HSE06 run on Pb₂Te₅ (C2/m) finished: computed lowest direct bandgap = 1.205 eV
LDA run on Zn₃MgO₄ (Pmmm), same cell size and shape as MgCd₃O₄ finished: computed lowest direct bandgap = 0.471 eV [experiment: Mg0.25Zn0.75O (alloy, wurtzite, P63mc): band gap = 3.8 eV (film, 300 K, optical absorption)]
r2SCAN+rVV10 run on ε-MoO₃ finished: computed lowest direct bandgap = 3.135 eV [experiment: MoO3 (orthorhombic alpha-MoO3, Pnma): smallest direct gap = 3.2 eV (nanostructure, diffuse reflectance spectroscopy)]
HSE06 run on TlTeH (P-1) finished: computed lowest direct bandgap = 0.694 eV
HSE06 run on CuAcTeO₆ (P312), (112̄0) surface plane, 5.2 Å thick layer finished: computed lowest direct bandgap = 2.563 eV, maximum local spin moment = 0.000 Bohr magnetons
HSE06 run on Tl₂PdBr₆ (Fm3̄m) finished: computed lowest direct bandgap = 1.483 eV, Voigt–Reuss–Hill shear modulus = 6.17 GPa, Hill-averaged Young's modulus = 16.12 GPa, c11 = 20.35 GPa, c12 = 10.54 GPa, c44 = 7.20 GPa
r2SCAN run on Ag₃PS₄ (P4̄3m), +0.5% equibiaxial strain in (111) finished: computed lowest direct bandgap = 1.145 eV [experiment: unstrained Ag3PS4 (Pmn21): band gap = 2.43 eV (powder, diffuse reflectance)]
HSE06 run on Ge₂SeTe (Pmn2₁) finished: computed lowest direct bandgap = 1.053 eV
RS-DDH run on Al₄P₃As (R3m), -0.5% equibiaxial strain in (0001) finished: computed lowest direct bandgap = 3.047 eV
optB88-vdW run on BiSc₃SeTe₅ (Cm), +1% equibiaxial strain in (100) finished: computed lowest direct bandgap = 0.707 eV
M11 run on C₈H₁₀N₂O₆ (P1), -1.2% axial strain in the [100] direction finished: computed lowest direct bandgap = 9.910 eV
GW (G₀W₀@r2SCAN) run on RbK2ReO4 (I-4), at 15 GPa finished: computed lowest direct bandgap = 4.971 eV
HSE06 run on GaSb (P42/mnm) finished: computed lowest direct bandgap = 0.772 eV [experiment: GaSb (zincblende, F-43m): band gap = 0.81 eV (4 K)]
DD-r2SCANH run on ZnMgTe₂ (P4̄m2) finished: computed lowest direct bandgap = 2.847 eV
r2SCANh run on SnCuY₃S₇ (P6₃) finished: computed lowest direct bandgap = 2.565 eV
HSE06 run on fluorite-type GeO₂ finished: computed lowest direct bandgap = 3.188 eV, energy difference ΔE with respect to the Pa3̄ phase = 548.0 meV per atom [experiment: GeO2 (rutile, P42/mnm): band gap = 4.68 eV]